First-principles data

| crystal | space group | system | method | remark | result | experimental value |
|---|---|---|---|---|---|---|
| La2Pd12P7 | P-3 | - | r2SCAN meta-GGA | - | main component V_zz of the EFG tensor at La -0.83 ×10²¹ V/m²; EFG asymmetry (La) 0.00; size of the La NMR quadrupolar coupling C_Q 4.13 MHz; highest nuclear quadrupole resonance frequency of lanthanum 0.884 MHz | - |
| isoferroplatinum (Pt3Fe) | - | at 7.5 GPa | DFT (PBEsol) | not the ground state | volume per atom 14 Å³/atom | Pt3Fe (Pm-3m) at ambient pressure: volume = 14.42 Å³/atom (diffraction) |
| Cu2BaSb2Se6 | P-1 | - | r²SCAN+rVV10 | - | compression modulus 16 GPa | - |
| Pd2MgSc3 | P4/mmm | - | r2SCAN meta-GGA | - | average Bader charge of Sc 1.42 e; average Bader charge of Pd -2.01 e | - |
| Bi3LaO6 | Cmcm | - | r²SCAN+rVV10 | - | density 8.61 g/cm³; signed distance to the hull of all other phases (positive above) 15 meV per atom; atomization energy per atom 4.86 eV per atom | - |
| WNiLaNaO6 | P21/m | - | r²SCAN+U | - | mean atomic spin moment of nickel including its induced spin density 2 μB | - |
| Pd2LaBaP2 | P-3m1 | at 3 GPa | HSE06 hybrid DFT | - | volume per atom 22 Å³/atom | - |
| Ca3As2 | R-3c | (01-12) surface | r2SCAN meta-GGA | - | E_surf 0.6 J/m^2 | - |